Calculated properties

When FeIr2Al3 (space group P4/mmm) is calculated with PBEsol+DMFT, the maximum long-time d-shell magnetic moment in the paramagnetic phase is 0.298 Bohr magnetons, the largest equal-time local magnetic moment of any d shell is 1.607 Bohr magnetons and the m*/m$_{band}$ is 1.343. We ran DFT (r2SCAN) on Ca$_{3}$Pa$_{2}$MgP$_{6}$ (space group C2/m, monoclinic) and found that its electron DOS mass m$_{de}$ is 1.1 mₑ, its conduction band effective density of states N$_{c}$ at 300 K is 3e+19 cm⁻³, its energy separation to the next conduction band is 0.21 eV, its hole mass is 2.8 mₑ, its hole DOS effective mass is 6.5 mₑ and its effective density of states in the valence band at 300 K is 4.1e+20 cm⁻³. When Nb$_{2}$V$_{5}$W$_{4}$ (space group P-1, triclinic) is calculated with DFT (r2SCAN), the distance between nearest vanadium atoms is 2.59 angstrom, the closest V–W contact distance is 2.59 angstrom, the distance between nearest tungsten atoms is 2.68 angstrom and the distance between nearest niobium atoms is 2.69 angstrom. We ran r2SCAN+rVV10 on CsTbZnSe3 (space group Cmcm) and found that its occupied Se 4p band center relative to the valence band maximum is -1.77 eV. We ran DFT (r2SCAN) on Ti$_{3}$O$_{3}$N$_{2}$ (space group Cmc2$_{1}$, orthorhombic) and found that its upper limit of the energy barrier to polarisation reversal is 108 meV/atom, its upper bound to the double-well depth of the polar distortion is 108 meV/atom, its upper bound on the theoretical polarization switching field is 36.7 MV/cm and its E$_{nonpolar}$ − E$_{polar}$ is 108 meV/atom. When C19H13Br2N3O2 (space group C2/c) is calculated with r2SCAN+rVV10, the VB1–VB2 splitting is 0.00 eV. We ran DFT (r2SCAN) on Al on Si's site next to interstitial F in 4H-SiC (space group P63mc) and found that its metastable E(0/-1) - E$_{VBM}$ is 1.60 eV and its metastable E(-1/-2) - E$_{VBM}$ is 0.77 eV. When hcp Co (space group P6$_{3}$/mmc, hexagonal) (parallel spin alignment) is calculated with hybrid DFT (HSE06), the DOS within ~0.4 eV of E$_{F}$ is 0.502 states/eV per atom, the spin polarisation in the vicinity of the Fermi level is -65.19 % and the maximum atom-resolved spin moment is 1.813 Bohr magnetons. Experimentally, Co (P63/mmc) has an ordered moment of 1.71 μB (powder, for Co). We ran r2SCAN with spin–orbit coupling on free holes in ZnGaAlTe$_{2}$Se$_{2}$ (space group P1, triclinic) and found that its maximum S²σ/τ at 300 K is 7.6 ×10¹⁰ W/(m K² s), its maximum S²σ/τ at 600 K is 24 ×10¹⁰ W/(m K² s) and its maximum S²σ/τ at 900 K is 40 ×10¹⁰ W/(m K² s). We ran r2SCAN+rVV10 on K$_{3}$AsS$_{3}$ (space group P2$_{1}$3, cubic) and found that its vibrational contribution to the free energy at 50 K is 28 meV/atom, its vibrational contribution to the free energy at 100 K is 23 meV/atom, its vibrational contribution to the free energy at 200 K is 0.0 meV/atom, its vibrational contribution to the free energy at 298 K is -33 meV/atom, its vibrational contribution to the free energy at 600 K is -179 meV/atom and its vibrational contribution to the free energy at 1000 K is -432 meV/atom. We ran DFT (r2SCAN) on La$_{3}$Rh$_{4}$Ga$_{2}$ (space group C2/m, monoclinic) and found that its average Bader volume of La is 22.2 Å³, its average Bader volume of Rh is 22.2 Å³ and its average Bader volume of Ga is 17.3 Å³. We ran DFT (r2SCAN) on RaSiN$_{2}$ (space group Cmce, orthorhombic) and found that its modulus of rigidity is 41 GPa and its Young modulus is 108 GPa.